Crystal & Symmetry & Case & lab value & Method & Cell volume per atom [Å³ per atom] \\
\hline
Ba$_{2}$CuO$_{3}$ & Immm & uniaxial strain ε = -1% along [001] & - & PET-MAD-S 1.6 (machine-learned potential) & 16.9 \\
BaPt$_{5}$ & P6/mmm & - & - & r²SCAN & 19.4 \\
BaInGe2 & Pnma & - & - & r²SCAN & 28.2 \\
calcium pentafluoroaluminate & Immm & - & CaAlF5 (C2/c): volume = 13.09 Å³/atom (diffraction) & r²SCAN & 13.3 \\
Cu2ZnSnSe3S & P1 & - & - & r²SCAN & 22.2 \\
Y3FeSb & Pm-3m & - & - & HSE & 26.1 \\
FeCo$_{3}$Ni$_{3}$ & P6$_{3}$/m & biaxially strained by -3.6% in the (0001) plane & - & EAM (force field) & 10.5 \\
LaMn$_{2}$P$_{2}$ & I4/mmm & - & - & r²SCAN & 18.5 \\